DFT results

formula  space group  system  method  result  lab value
MoP  P-6m2  +4.5% biaxial strain in the (10-10) plane, other dimensions held  r2SCAN  lowest optical phonon at the zone centre (negative if imaginary) 321.1 cm⁻¹  -
Ti  P6/mmm  -1% biaxial strain in the (0001) plane  PBE  density of states within about 0.2 eV of the Fermi level 0.958 states/eV per atom; mean Fermi velocity 2.482 10⁵ m/s  -
thorium oxide sulfide  P4/nmm, #129  -  an optimally tuned hybrid with spin-orbit coupling  calculated band gap 2.29 eV  band gap 2.22 eV (single crystal, single-crystal optical absorption)
Hf2TiZrN4  I-4m2, #119  -  r2SCAN  density 10.16 g/cm³; mean distance to the nearest neighbour 2.231 Å; lattice constant a 4.486 Å; lattice constant c 8.969 Å; mean distance from the Hf site to its 6 nearest neighbours 2.238 Å  -
HgAg2GeSe4  Pmn21, #31  -  r²SCAN+D4  calculated band gap 0.00 eV  -
TaReSb  F-43m  -  PBE  density 13.09 g/cm³; energy above competing phases 475 meV/atom; cohesive energy 6.02 eV/atom; states at Fermi level 1.28 per eV per atom  -
LiBaF3  Pm-3m  -  the RPA on the volume (on PBEsol's orbitals)  volume by the RPA 12.64 Å³ per atom  -
Mn3NaO6  Cmcm, #63  -  r²SCAN+U  density 3.79 g/cm³  -